DFT results

## Ca3FeCl8 (C222, no. 21)
HSE06 results
calculated least direct gap: 4.04 eV

## NaPuSnBr6 (P-31c, no. 163)
r2SCAN+rVV10 results
calculated least direct gap: 1.05 eV
calculated band gap with spin-orbit coupling: 0.88 eV

## YScS3 (Pnma)
r²SCAN results
calculated least direct gap: 0.62 eV

## RbPt2Te3 (R-3m, no. 166)
HSE06 results
calculated least direct gap: 0.99 eV
calculated band gap with spin-orbit coupling: 0.81 eV
calculated least direct gap with spin-orbit coupling: 0.81 eV

## pyrochlore Am2Hf2O7
HSE06 results
calculated least direct gap: 2.97 eV

## δ-vanadyl phosphate
HSE06 results
calculated least direct gap: 3.42 eV
calculated band gap with spin-orbit coupling: 3.42 eV

## NaBe2GaCl6 (C2/c, no. 15)
HSE06 results
calculated least direct gap: 5.36 eV
calculated band gap with spin-orbit coupling: 5.31 eV

## α-BiB3O6 (C2)
r2SCANh results
calculated least direct gap: 5.80 eV
calculated band gap with spin-orbit coupling: 4.81 eV
density: 4.96 g/cm³
energy above competing phases: 13 meV/atom
observed: band gap = 4.55 eV (single crystal), density = 5.033 g/cm³ (α, single crystal)

## arsenic dioxide (AsO2) (Pnma, no. 62)
GW (G₀W₀@r2SCAN) results
calculated least direct gap: 6.93 eV
quasiparticle weight at valence top: 0.79
quasiparticle weight at conduction bottom: 0.82
calculated band gap with spin-orbit coupling: 6.72 eV
calculated least direct gap with spin-orbit coupling: 6.92 eV

## BeAl2Se4 (I-42m, no. 121)
HSE06 results
calculated least direct gap: 3.36 eV

## Al2Mo3O12 (Pbcn)
HSE06 results
calculated least direct gap: 5.34 eV
calculated band gap with spin-orbit coupling: 5.28 eV

## Rb2TeSe4 (C2/m, no. 12)
HSE06 results
calculated least direct gap: 1.79 eV
calculated band gap with spin-orbit coupling: 1.62 eV
calculated least direct gap with spin-orbit coupling: 1.76 eV

## Mg9SiSb2N2 (P-3m1, no. 164)
HSE06 results
calculated least direct gap: 0.46 eV

## C12H16Cu2N8 (Fdd2, no. 43)
HSE06 results
calculated least direct gap: 4.33 eV
calculated band gap with spin-orbit coupling: 4.25 eV

## boron oxide (B2O3) (P-6, no. 174)
r2SCANh results
calculated least direct gap: 7.40 eV
density: 1.62 g/cm³
energy above competing phases: 38 meV/atom
observed: B2O3 (amorphous): density = 1.843 g/cm³

## Er2Al3N5 (Cmc21)
r²SCAN results
remark: 4f levels left out
calculated least direct gap: 3.34 eV